Simulation summary

| crystal | symmetry | case | experiment | method | remark | result |
|---|---|---|---|---|---|---|
| KYS2 | P-3m1 | - | - | revPBE0 | - | absorption edge at α = 10 μm⁻¹ 5.036 eV; reflectance at 589 nm 12.42 %; n(589 nm) 2.088; Im(ñ) at 589 nm 0.000; n(193 nm) 2.237; Im(ñ) at 193 nm 0.674 |
| MgAl2O4 spinel | Fd-3m | -1.5% uniaxial strain along [111] | - | PBEsol | doubtful: the k-mesh, or the interpolation on it, may be too coarse | absorption edge at α = 10 μm⁻¹ 5.907 eV |
| ordered Hf0.75Zr0.25Se2 | R-3m | - | - | r2SCAN | - | absorption edge at α = 10 μm⁻¹ 1.830 eV; reflectance at 589 nm 45.41 %; n(589 nm) 4.677; Im(ñ) at 589 nm 1.429; n(193 nm) 2.127; Im(ñ) at 193 nm 1.751 |
| BaAl2TiO6 | R-3 | on the lattice of BaAl2HfO6 | - | PBEsol | - | absorption edge at α = 10 μm⁻¹ 3.317 eV; reflectance at 589 nm 13.00 %; n(589 nm) 2.128; Im(ñ) at 589 nm 0.000; n(193 nm) 2.106; Im(ñ) at 193 nm 0.922 |
| RbIO3 | Pmn21 | - | - | DSH | - | absorption edge at α = 10 μm⁻¹ 4.977 eV; reflectance at 589 nm 10.45 %; n(589 nm) 1.955; Im(ñ) at 589 nm 0.000; n(193 nm) 2.155; Im(ñ) at 193 nm 0.843 |
| matlockite-type BiOBr | - | -4.5% (001) biaxial strain, out-of-plane dimension fixed | BiOBr (layered BiOBr, P4/nmm): refractive index = 2.2 (nanostructure, at 1550 nm, in the basal plane, spectral ellipsometry) | evGW0@r2SCAN | - | absorption edge at α = 10 μm⁻¹ 5.256 eV; reflectance at 589 nm 17.59 %; n(589 nm) 2.445; Im(ñ) at 589 nm 0.000; n(193 nm) 3.475; Im(ñ) at 193 nm 1.521 |
| orthorhombic CaZrO3 | Pnma | - | refractive index = 2.05 (orthorhombic perovskite, at 589 nm, least principal value) | PBEsol | - | absorption edge at α = 10 μm⁻¹ 4.393 eV; reflectance at 589 nm 15.03 %; n(589 nm) 2.267; Im(ñ) at 589 nm 0.000; n(193 nm) 2.112; Im(ñ) at 193 nm 1.543 |
| CaGeC2O6 | R-3 | - | - | r2SCAN | - | absorption edge at α = 10 μm⁻¹ 4.041 eV; reflectance at 589 nm 10.61 %; n(589 nm) 1.966; Im(ñ) at 589 nm 0.000; n(193 nm) 1.951; Im(ñ) at 193 nm 0.701 |
| Ca2SnGeO6 | I4/m | same cell size and shape as Ca2TiGeO6 | - | PBEsol | - | absorption edge at α = 10 μm⁻¹ 4.324 eV; reflectance at 589 nm 12.79 %; n(589 nm) 2.113; Im(ñ) at 589 nm 0.000; n(193 nm) 2.671; Im(ñ) at 193 nm 0.422 |
| AgCuIn2S4 | I-42m | +2.25% shear strain between [001] and [110] | - | r2SCAN | - | absorption edge at α = 10 μm⁻¹ 1.958 eV; reflectance at 589 nm 24.35 %; n(589 nm) 2.802; Im(ñ) at 589 nm 0.600; n(193 nm) 2.312; Im(ñ) at 193 nm 1.682 |
| Li4SrBi2 | C2/m | - | - | PBEsol | - | absorption edge at α = 10 μm⁻¹ 1.685 eV; reflectance at 589 nm 49.06 %; n(589 nm) 4.554; Im(ñ) at 589 nm 2.217; n(193 nm) 0.713; Im(ñ) at 193 nm 1.746 |
| Cu4InGaAl2S8 | Amm2 | - | - | PBEsol | - | absorption edge at α = 10 μm⁻¹ 2.269 eV; reflectance at 589 nm 26.44 %; n(589 nm) 3.052; Im(ñ) at 589 nm 0.421; n(193 nm) 2.399; Im(ñ) at 193 nm 1.858 |